{"formula": "Ca₃Ga₄Pd₇", "sg": "C2/m, No. 12", "xc": "DFT-r2SCAN", "energy above hull [meV/atom]": 37, "cohesive energy [eV/atom]": 4.09, "states at Fermi level [per eV per atom]": 0.27, "unenhanced Sommerfeld coefficient [mJ/(mol K²)]": 8.8, "density [g/cm³]": 7.58}
{"formula": "Sc5MgAg4", "sg": "P4/mmm", "xc": "DFT-r2SCAN", "energy above hull [meV/atom]": 6, "cohesive energy [eV/atom]": 3.55, "states at Fermi level [per eV per atom]": 0.80, "unenhanced Sommerfeld coefficient [mJ/(mol K²)]": 18.9, "density [g/cm³]": 5.49}
{"formula": "C15 Ir₂Nd", "xc": "DFT-r2SCAN", "remark": "4f levels left out", "energy above hull [meV/atom]": 0.0, "states at Fermi level [per eV per atom]": 0.40, "unenhanced Sommerfeld coefficient [mJ/(mol K²)]": 2.82, "density [g/cm³]": 15.7, "formation energy with spin-orbit coupling [eV/atom]": -0.795, "experiment": "formation enthalpy -203 kJ/mol, or -0.701 eV per atom (by direct synthesis calorimetry)"}
{"formula": "MnNiAl2", "sg": "P4/mmm", "xc": "DFT-r2SCAN", "energy above hull [meV/atom]": 57, "cohesive energy [eV/atom]": 4.21, "states at Fermi level [per eV per atom]": 0.48, "unenhanced Sommerfeld coefficient [mJ/(mol K²)]": 4.48, "density [g/cm³]": 5.48}